DFT results

the SiTe2 (001) surface in Fdd2, No. 43 was studied in r²SCAN+rVV10, where its specific surface energy equals 0.3 J/m^2. CrAuS2 in R-3m, No. 166 (+1% biaxial strain in the (10-10) plane) was studied in r2SCAN meta-GGA, where its theoretical E_gap equals 1.1 eV. Within r²SCAN+rVV10, VSnS3 in Pnma, No. 62 is found to have a N_5s(EF) of Sn in states/(eV·Sn atom) of 0.15, a N_5p(EF) of Sn in states/(eV·Sn atom) of 0.12, a N_3d(EF) of V in states/(eV·V atom) of 1.00 and a N_3p(EF) of S in states/(eV·S atom) of 0.22. Ag4Mg2F9 in C2/c was studied in r2SCAN meta-GGA, where its plasma energy ħω_p equals 0.49 eV, its root-mean-square Fermi velocity equals 0.53 ×10⁵ m/s, its resistivity–mean free path product (ρλ) equals 121 ×10⁻¹⁶ Ω m², its lowest Drude plasma frequency equals 0.19 eV, its highest plasma frequency ωp in any direction equals 0.59 eV and its ρλ along the most favorable axis equals 82.8 ×10⁻¹⁶ Ω m². WBr2Cl2 in C2/m, No. 12 was studied in r²SCAN+U+rVV10, where its occupation n_5d per W atom equals 4.3, its occupation n_4p per Br atom equals 5.2, its mean energy of the filled bromine 4p states measured from the valence band edge equals -3.14 eV, its occupation n_3p per Cl atom equals 5.4 and its mean energy of the filled chlorine 3p states measured from the valence band edge equals -2.62 eV. Within r2SCAN meta-GGA, LiCuGa2S4 in I-42m is found to have a shear modulus of elasticity of 32 GPa and an E of 84 GPa. Ho2SrO4 in Pnma, No. 62 was studied in r2SCAN meta-GGA, where its formation energy from the elements equals -3.7 eV atom⁻¹. PtPd2Al in P4/mmm (on the lattice of PtPd2In) was studied in DFT (PBEsol), where its K0 equals 127 GPa. Zn3MnHf4 in P4/mmm, No. 123 was studied in r2SCAN meta-GGA, where its N_5d(EF) of Hf in states/(eV·Hf atom) equals 0.52, its N_3d(EF) of Mn in states/(eV·Mn atom) equals 0.29 and its N_3d(EF) of Zn in states/(eV·Zn atom) equals 0.011. Ca2PN3 in Cmc2_1, No. 36 was studied in r2SCAN meta-GGA, where its energy at which optical absorption first reaches 10 per micrometre equals 3.792 eV, its reflectivity R(λ = 589 nm) equals 14.03 %, its index of refraction at 589 nm equals 2.198, its k (589 nm) equals 0.000, its index of refraction at 193 nm equals 2.435 and its k (193 nm) equals 1.009. MoSi2-type PdTi2 in I4/mmm, No. 139 was studied in MACE-MPA-0 (machine-learned potential), where its volume per atom equals 16 Å³ per atom. Experiment gives it a volume of 16.00 Å³/atom (diffraction). AlAuBe2O4 in P-3m1, No. 164 (temperature: 300) was studied in Boltzmann equation in PET-MAD, on a structure that the potential relaxed and DFT didn't, where its relative weight of the Wigner coherence term in κ_lat at 300 K (BTE with an ML interatomic potential) equals 1.00 %, its fraction of the scattering of heat-carrying phonons arising from four-phonon (4ph) processes at 300 K in a Boltzmann transport calculation with a machine learning interatomic potential (MLIP) equals 5.0 %, its phonon mean free path at 50% cumulative lattice thermal conductivity at 300 K (BTE, machine-learning potential) equals 40.2 nm, its a-axis lattice thermal conductivity at 300 K (BTE, machine-learned potential) equals 71.28 W m-1 K-1, its bb component of the lattice thermal conductivity tensor at 300 K (BTE with MLIP force constants) equals 71.28 W m-1 K-1 and its κL along c at 300 K (MLIP-BTE) equals 19.80 W m-1 K-1. RhNi6Fe in P-6m2, No. 187 was studied in r2SCAN meta-GGA, where its interband contribution to ε2 at 0.5 eV equals 61, its interband contribution to ε2 at 0.75 eV equals 39, its interband contribution to ε2 at 1 eV equals 43, its interband contribution to ε2 at 1.25 eV equals 47, its interband contribution to ε2 at 1.5 eV equals 41 and its interband contribution to ε2 at 2 eV equals 31. Within r2SCAN meta-GGA, UCuCa2S5 in Cmc2_1, No. 36 is found to have a convex hull distance ΔE_hull of 46 meV atom⁻¹, an E_coh of 4.88 eV atom⁻¹, a density ρ of 4.29 g/cm^3 and a heat of formation with spin-orbit effects included of -1.743 eV atom⁻¹. Within r²SCAN with spin–orbit coupling, SnAg2SrSe2S2 in C2, No. 5 (remark: The undoped crystal's own electrons and holes change the coefficient by 10 μV/K or more up to 10¹⁸ per cm³ at 600 K and up to 10¹⁹ at 900 K, and the second set's often at heavier doping and lower temperature too. Those values hang on the gap, and on giving electrons and holes the same relaxation time. r2SCAN usually makes a gap too narrow. HSE06 gives these bands a gap of 0.83 eV) is found to have an intrinsic S(300 K) along the σ_max axis of -171 uV/K, an intrinsic S(600 K) along the σ_max axis of -99 uV/K, an intrinsic S(900 K) along the σ_max axis of -58 uV/K, a 300 K undoped thermopower along the axis of second-highest σ of 67 uV/K, a 600 K undoped thermopower along the axis of second-highest σ of 67 uV/K and a 900 K undoped thermopower along the axis of second-highest σ of 87 uV/K. Al4FeSc2Si2 in I4/mmm, No. 139 was studied in r2SCAN meta-GGA, where its C11 equals 180 GPa, its C12 equals 59.2 GPa, its C13 equals 59.4 GPa, its C33 equals 214 GPa, its C44 equals 60.5 GPa and its C66 equals 71.5 GPa. ScCuCaTe2S in Cmcm, No. 63 was studied in r²SCAN shifted to the HSE06 gap, where its refractive index n (λ → ∞) equals 3.04, its high-frequency dielectric constant equals 9.26, its index of refraction at 589 nm equals 3.42, its long-wavelength birefringence equals 0.201, its Δn(589 nm) equals 0.256 and its energy at which direct absorption first reaches 1 per micrometre equals 1.48 eV. S in place of Si at the interface of PtSi(110) on Si(111) (1.3×10¹⁴ per cm²) was studied in HSE06 hybrid DFT (remark: another sort of site lies lower; an idealized interface; the same calculation in r2SCAN failed its lab check), where its segregation energy from bulk Si equals -2.22 eV, its interfacial segregation energy relative to bulk PtSi equals -2.70 eV, its transfer energy from bulk Si to bulk PtSi equals 0.48 eV and its change in the conduction-band Schottky barrier with dopant segregation (doped − undoped) equals -0.08 eV. V2IrO7 in C2/c, No. 15 was studied in r²SCAN+rVV10, where its volume per atom equals 10 Å³ per atom. Within r2SCAN meta-GGA, Ir3Co3Ta2 in Pmmm, No. 47 is found to have a minimum tantalum–cobalt bond distance d_min of 2.64 angstrom, a minimum tantalum–iridium bond distance d_min of 2.64 angstrom and a minimum cobalt–iridium bond distance d_min of 2.65 angstrom. Within r²SCAN+rVV10, InAuPbO5 in Ccce, No. 68 is found to have a density ρ of 10.31 g/cm^3, an energy relative to competing phases of 58 meV atom⁻¹, an E_coh of 3.99 eV atom⁻¹ and an electronic DOS g(EF) of 0.07 per eV per atom. Pb2PdLi2 in Fddd, No. 70 was studied in r2SCAN meta-GGA, where its spectral extent of optical hyperbolicity equals 0.00 eV and its average interband contribution to Im(ε) in the 800–2500 nm range equals 27. Zn3IrCa2 in R-3m, No. 166 was studied in r2SCAN meta-GGA (remark: metallic, and in good metals electrons carry most of the heat), where its K/G equals 2.27, its compressional wave velocity equals 4.34 km s⁻¹, its shear-wave speed cs equals 2.29 km s⁻¹, its mean sound velocity vm equals 2.56 km s⁻¹, its T_Debye equals 288 K and its minimum lattice thermal conductivity equals 0.71 W m-1 K-1. Ga9PdSc2 in P4/mmm, No. 123 was studied in r2SCAN meta-GGA, where its occupation n_3d per Sc atom equals 2.1, its mean energy of the filled scandium 3d states measured from the Fermi level equals -2.32 eV, its occupation n_4d per Pd atom equals 9.3, its mean energy of the filled palladium 4d states measured from the Fermi level equals -3.71 eV, its occupation n_4s per Ga atom equals 1.1 and its mean energy of the filled gallium 4s states measured from the Fermi level equals -6.46 eV. Mo6Fe4Ca3O24 in P-1, No. 2 was studied in r²SCAN+U shifted to the HSE06 gap, where its theoretical absorption onset relative to the band gap equals 0.21 eV, its energy at which direct absorption first reaches 10 per micrometre equals 4.18 eV, its direct absorption coefficient at 589 nm equals 5.2 per μm and its theoretical maximum power conversion efficiency of a 0.5 μm thick solar cell from direct absorption equals 22.5 %. HfMnSr2S5 in Cmc2_1, No. 36 was studied in r2SCAN meta-GGA, where its avg. Bader vol. (Sr) equals 18.7 Å³, its avg. Bader vol. (Mn) equals 13.1 Å³, its avg. Bader vol. (Hf) equals 12.5 Å³ and its avg. Bader vol. (S) equals 29.2 Å³. Within r2SCAN meta-GGA, FeSr3N3 in Cmcm, No. 63 is found to have a slope of Eg versus pressure of -4.6 meV/GPa, a theoretical band-gap deformation potential dE_g/d ln V of 0.35 eV, a theoretical V(∂Eg^dir/∂V) of 0.35 eV, a logarithmic derivative of the magnetic moment with respect to volume of 0.27 and a hydrostatic bulk modulus of 76.0 GPa. HfNiAu in Cmcm was studied in r2SCAN meta-GGA, where its unscreened Drude plasma frequency ħω_p equals 4.32 eV, its minimum unscreened plasma energy over polarizations equals 3.77 eV, its lowest bulk plasmon energy equals 12.43 eV, its solar absorptance of an opaque sample equals 53 %, its daylight transmission at 10 nm thickness equals 26 % and its spectral extent of optical hyperbolicity equals 0.00 eV. Within HSE06 hybrid DFT, Zn2AlSbO6 in R3, No. 146 is found to have a conduction-band effective mass of 0.29 m_0. I-4 ZnAl2Se4(100) on I-4 Cu2ZnSnS4(100), fit 2 was studied in r²SCAN+rVV10, where its closest atomic contact across the interface equals 2.18 angstrom. TiVO3 in R3c was studied in MACE-MPA-0 (machine-learned potential), where its volume per atom equals 11 Å³ per atom. Mn2CoPo3 in P63/mcm was studied in r2SCAN meta-GGA, where its formation energy from the elements equals -0.1 eV atom⁻¹.